Y2Co2O7 [R-3]; r²SCAN+U; shortest Co–O distance 1.88 angstrom; shortest Y–O distance 2.13 angstrom
Fe3Pt2Ni5 [P3m1, No. 156]; MACE-MPA-0 (machine-learned potential); wavenumber of the lowest-lying optical phonon at the Brillouin zone centre (negative if imaginary) 29.22 1/cm
KAmSe2 [R-3m, No. 166]; r²SCAN+rVV10; imaginary dielectric function ε2 (interband only) at 0.5 eV 3.3; imaginary dielectric function ε2 (interband only) at 0.75 eV 3.6; imaginary dielectric function ε2 (interband only) at 1 eV 0.95; imaginary dielectric function ε2 (interband only) at 1.25 eV 0.64; imaginary dielectric function ε2 (interband only) at 1.5 eV 0.08; imaginary dielectric function ε2 (interband only) at 2 eV 2.2
AuGeP [C2, No. 5]; r²SCAN + SOC (remark: The undoped crystal's own electrons and holes change the coefficient by 10 μV/K or more up to 10¹⁸ per cm³ at 600 K and up to 10¹⁹ at 900 K, and the second set's often at heavier doping and lower temperature too. Those values hang on the gap, and on giving electrons and holes the same relaxation time. r2SCAN usually makes a gap too narrow. HSE06 gives these bands a gap of 0.57 eV); Seebeck coefficient along the maximum-conductivity direction at zero doping and T = 300 K 214 μV K⁻¹; Seebeck coefficient along the maximum-conductivity direction at zero doping and T = 600 K 113 μV K⁻¹; Seebeck coefficient along the maximum-conductivity direction at zero doping and T = 900 K 78 μV K⁻¹; 300 K undoped thermopower along the axis of second-highest σ -560 μV K⁻¹; 600 K undoped thermopower along the axis of second-highest σ -299 μV K⁻¹; 900 K undoped thermopower along the axis of second-highest σ -202 μV K⁻¹
SrCa5O6 [C2/m, No. 12], Ca self-interstitial (Ca_i); r²SCAN with HSE06 band edges (remark: further charges may be stable); E(+2/+1) - E_VBM 5.06 eV; E_CBM - E(+2/+1) 0.13 eV; E(+1/0) - E_VBM 5.16 eV; E_CBM - E(+1/0) 0.03 eV
amorphous MgAl2O4, interstitial N; HSE (remark: this method failed its lab check; a learned potential made the glass); σ of ε(+1/0) − E_VBM over sites 0.42 eV; σ of ε(0/-1) − E_VBM over sites 0.40 eV; σ of ε(-1/-2) − E_VBM over sites 0.66 eV; σ of ε(-2/-3) − E_VBM over sites 0.56 eV; σ of ε(+1/-1) − E_VBM over sites 0.23 eV; σ of ε(0/-2) − E_VBM over sites 0.24 eV
HfTe [P4/nmm, No. 129]; r²SCAN; density 9.85 g/cm3; signed distance to the hull of all other phases (positive above) 27 meV per atom; atomisation energy per atom 5.10 eV per atom; DOS at EF 0.60 per eV per atom
SrSi2-type barium disilicide, uniaxial strain ε = +1% along [001]; SevenNet-l3i5 (machine-learned potential); wavenumber of the lowest-lying optical phonon at the Brillouin zone centre (negative if imaginary) 51.44 1/cm
Hf5Al3N [P63/mcm], dilute Y solute; r²SCAN (remark: it replaces Hf; with a chemical potential of -0.28 eV for the replaced atom); dissolution energy from the elemental solute 0.26 eV
Zr3CuAl3Si2 [P-62m, No. 189]; r²SCAN; mean atomic volume 17 Å³ per atom
Ti2RhIn [P4/mmm, No. 123]; r²SCAN; density of states at the Fermi level 0.93 per eV per atom
Mg2Cd3ZnTe6 [Cm, No. 8], neutral antisite Zn on the Mg sublattice (ZnMg) (site 2 of 2), 36-atom cell, μi = μi(pure element); MACE-MPA-0 (machine-learned potential); E_f 0.9 eV
mercurous azide [P21/c, No. 14]; r²SCAN+rVV10; mean Hg Bader volume 24.2 Å^3; mean N Bader volume 13.0 Å^3
ScSbPo3 [R3m]; HSE06+D3; total magnetic moment per atom 0.0 Bohr magnetons per atom
aluminum nitride [P42/mnm, No. 136], T = 600 K; r²SCAN; upper cut-off frequency enclosing 50% of the integrated spectral thermal conductivity κ(ω) 173 1/cm; upper cut-off frequency enclosing 90% of the integrated spectral thermal conductivity κ(ω) 387 1/cm
Cu2AgZn3 [P4/mmm, No. 123]; r²SCAN; shear modulus μ 34.8 GPa; Young's modulus E 95.6 GPa; transverse contraction ratio 0.37; density 8.86 g/cm3; hydrostatic bulk modulus 124 GPa; A^U 9.9
VCrAlC [R3m, No. 160]; r²SCAN; Bader partial charge averaged over V sites 0.99 e; Bader partial charge averaged over Cr sites 0.62 e; Bader partial charge averaged over Al sites 0.04 e; Bader partial charge averaged over C sites -1.66 e
Hf3IrGa3 [Cmcm, No. 63]; r²SCAN; Hf 5d orbital occupancy per atom 3.0; mean energy of the filled hafnium 5d states measured from the Fermi level -2.16 eV; Ir 5d orbital occupancy per atom 7.9; mean energy of the filled iridium 5d states measured from the Fermi level -3.23 eV; Ga 4s orbital occupancy per atom 1.0; mean energy of the filled gallium 4s states measured from the Fermi level -7.45 eV
NiPd2 [I4/mmm, No. 139]; r²SCAN + SOC; spin magnetization 0.48 T
YbMgSn [P-62m]; r²SCAN; Bader partial charge averaged over Yb sites 1.28 e; Bader partial charge averaged over Mg sites 1.40 e; Bader partial charge averaged over Sn sites -2.68 e
ZnIn5Te8 [C2, No. 5]; r²SCAN+rVV10; single-crystal elastic constant C11 33.1 GPa; single-crystal elastic constant C12 21.4 GPa; single-crystal elastic constant C13 10.8 GPa; single-crystal elastic constant C22 34.1 GPa; single-crystal elastic constant C23 19.3 GPa; single-crystal elastic constant C33 33.0 GPa
delta-gadolinium pyrosilicate(100) slab [Pnma, No. 62], outermost layer Si, subsurface 2 O, from the bulk band edges; r²SCAN; E_vac − E_VBM 6.8 eV
KNaS2O7 [P-1]; r²SCAN; K/μ 2.11; compressional wave velocity 4.12 km/s; shear sound velocity 2.22 km/s; mean acoustic wave velocity 2.48 km/s; T_Debye 307 K; minimum lattice thermal conductivity κ_min 0.82 W/m·K
LiCeBi2 [P4/nmm, No. 129]; r²SCAN+rVV10; total magnetic moment per atom 0.0 Bohr magnetons per atom; vs measured: saturation moment per atom = 0.315 μB (tetragonal CeTX2 type, in a saturating field, in the basal plane, 1.8 K, isothermal magnetisation)
C16H14F6N4O6S2Te2 [P-1]; r²SCAN+rVV10 shifted to the HSE06 gap; computed energy difference ΔE (absorption onset minus band gap) 0.08 eV; optical absorption edge at 10 μm⁻¹ (direct transitions only) 2.17 eV; ideal PCE at 0.5 μm absorber thickness (direct transitions only) 19.9 %
half-Heusler ZrPtSn; r²SCAN; upper limit of the phonon spectrum 228 1/cm; highest zone-centre LO frequency 206 1/cm; mean vibrational frequency 150 1/cm; ΘD from the first moment of the phonon DOS 288 K; largest phonon band gap 12 1/cm; zero-point energy correction 27.9 meV per atom
LaCuW2O8 [P-1, No. 2]; HSE; computed minimum vertical gap between the valence and conduction bands 2.73 eV; computed electronic band gap Eg with SOC included 2.65 eV; computed direct gap Eg,dir with spin-orbit coupling included 2.68 eV
Sc2HfS5 [C2/m, No. 12]; r²SCAN+rVV10; formation energy per atom -2.0 eV per atom
ScTi3 [Pmmn, No. 59]; r²SCAN; Re(ε) at 633 nm -0.95; absorptive part ε2 of the complex permittivity for 633 nm light 26
Ti5NbC3 [C2/m, No. 12]; r²SCAN; density of states at the Fermi level 0.56 per eV per atom
ScNb2CN2 [P-3m1], spin-orbit: if heavy; r²SCAN; logarithmic average phonon frequency ω_log in r2SCAN, including any spin-orbit correction 23.6 meV; r2SCAN London penetration depth λL in the clean limit, including any SOC correction 49 nm; ξ0 (clean limit, r2SCAN + any SOC correction) 46 nm; r2SCAN Fermi-surface spread of the superconducting gap Δk, including any spin-orbit correction 24 %; r2SCAN λ⟨ω²⟩ with spin-orbit correction where applied 1069 meV²
LaPSe4 [I41/acd]; r²SCAN; computed Kane parameter Ep for the transition across the lowest direct bandgap 0.35 eV